Simulation summary

- UCrGa2 in P21/m, #11: r²SCAN magnitude of m_s(U) with SOC 0.86 Bohr magnetons, magnitude of m_s(Cr) with SOC 0.44 Bohr magnetons
- CaSb2O4 in C2/m, #12: HSE median energy of optical transitions 7.376 eV
- ScRhZn in Cmcm, #63: r²SCAN mean Bader atomic volume of scandium 11.2 Å³, mean Bader atomic volume of rhodium 23.4 Å³, mean Bader atomic volume of zinc 15.0 Å³
- PdPtSn in P63/mmc, #194: r²SCAN product of resistivity and electron mean free path along the least favourable axis 12.3 ×10⁻¹⁶ Ω m²
- 4H-silicon carbide, Ge dopant on a Si site (GeSi) (site 2 of 2), substituted fraction x = 1/16: MACE-MPA-0 (machine-learned potential) substitutional energy 1.38 eV
- TaTiPtSe6 in Cm, #8, at p = 2 GPa: r2SCAN+rVV10 calculated energy gap 0.00 eV
- KMgH9C2O10 in P-1, #2: r²SCAN (remark: has imaginary modes; without LO-TO splitting) top zone-centre optical mode 3544 cm-1
- cubic KZnF3(110) deposited on tetragonal SnO2(100): r2SCAN+rVV10 with HSE06 band edges valence band offset E_v(KZnF3) − E_v(SnO2) -0.718 eV, conduction band offset E_c(KZnF3) − E_c(SnO2) 2.81 eV
- Ba2AgGe3 in Fddd, #70: r²SCAN silver electric field gradient (V_zz) 15.7 ×10²¹ V/m², Ag-site field-gradient asymmetry parameter 0.01
- Mg3Y3Ir2Zn in P31m, Zr substituting for Y, 1 in 9: r2SCAN+rVV10 density of states N(E) averaged over approximately E_F ± 0.4 eV 0.624 states/eV per atom
- KNbS2 in P-6m2, #187: r²SCAN lowest optical phonon frequency at Γ (imaginary shown as negative) 117.2 cm-1, direction-averaged lattice contribution to the thermal conductivity at room temperature 14.36 W/m·K, basal-plane (⊥ c) lattice thermal conductivity at room temperature 17.77 W/m·K, c-axis κ_lat at room temperature 7.528 W/m·K, mean κ_lat of the monoisotopic crystal at room temperature 14.66 W/m·K
- Ta2SnSe4 in Imm2, #44, (100) biaxial strain, ε = +2.4%: r²SCAN distance from tin to the furthest atom in its first coordination sphere 3.432 Å, lattice strain perpendicular to the (100) planes -0.698 %
- I4/mmm In(110) on P2/c ScNbO4(11-1): r2SCAN+rVV10 with HSE06 band edges (remark: this method failed a lab check: a barrier's change between two metals on one substrate) electron barrier height 0.80 eV, hole barrier height 4.34 eV
- Tl5PaS5 in C2/m, #12: r2SCAN+rVV10 b-axis electron effective mass 0.75 m0, effective electron mass at 4° to the c direction 1.1 m0, electron effective mass m* along a direction tilted 4° from the reciprocal axis a* 2.0 m0
- IrCuIn4 in P4/mmm, #123: r²SCAN imaginary dielectric function ε_2 (interband only) at 0.5 eV 52, imaginary dielectric function ε_2 (interband only) at 0.75 eV 45, imaginary dielectric function ε_2 (interband only) at 1 eV 36, imaginary dielectric function ε_2 (interband only) at 1.25 eV 18, imaginary dielectric function ε_2 (interband only) at 1.5 eV 13, imaginary dielectric function ε_2 (interband only) at 2 eV 11
- BiHgTeI in P3m1, #156: r2SCAN+rVV10 E_above_hull 107 meV per atom, cohesive energy 2.01 eV per atom, density ρ 6.77 g/cm^3, formation energy with SOC -0.124 eV per atom
- YIrO4 in P21/c: r2SCAN+DMFT at 600 K with no U on the anions (remark: as a metal, which may be false) visible light transmittance of a 10 nm film (DMFT) 64.3 %, energy gap of the paramagnetic phase in the DMFT optical-response calculation 0.0 eV
- Au7GaBi2 in P-4m2, #115: r²SCAN number of 5d electrons per gold atom in filled states 9.7, normalized first moment of the occupied Au 5d projected density of states about E_F -4.51 eV, number of 4s electrons per gallium atom in filled states 1.5, normalized first moment of the occupied Ga 4s projected density of states about E_F -6.34 eV, number of 4p electrons per gallium atom in filled states 2.2, normalized first moment of the occupied Ga 4p projected density of states about E_F -4.01 eV
- L10 FePt in P4/mmm, +2% uniaxial strain along [100]: HSE12s density of states N(E) averaged over approximately E_F ± 0.2 eV 0.324 states/eV per atom, spin polarization near E_F -44.89 %, largest single-site spin moment (m_max) 3.629 Bohr magnetons, strain energy per atom 2.928 meV per atom, tension-positive uniaxial stress 2.798 GPa [expt.: FePt (P4/mmm): ordered moment = 2.8 μB (for Fe, by neutron diffraction, on a bulk sample)]
- C14H12O2S2 in P-1: HSE calculated energy gap 4.24 eV
- NbW3 in Immm, #71, at p = 6 GPa: SevenNet-0 (machine-learned potential) lowest optical phonon frequency at Γ (imaginary shown as negative) 80.85 cm-1
- NaCeClF4 in C2/m, #12: r²SCAN E_above_hull 62 meV per atom, cohesive energy 4.80 eV per atom, density ρ 3.60 g/cm^3
- ScZr2Ni in P4mm, #99: r²SCAN V/N 19.8 Å³/atom
- NbW2Pd3 in P4/mmm, #123: r²SCAN density of states N(E) averaged over approximately E_F ± 0.2 eV 0.623 states/eV per atom, direction-averaged Drude plasma frequency 5.801 eV, in-plane Drude plasma frequency 6.005 eV, product of resistivity and electron mean free path, averaged over directions 9.428 10⁻¹⁶ Ω m², basal-plane resistivity scaling figure of merit (ρ_0λ) 8.726 10⁻¹⁶ Ω m²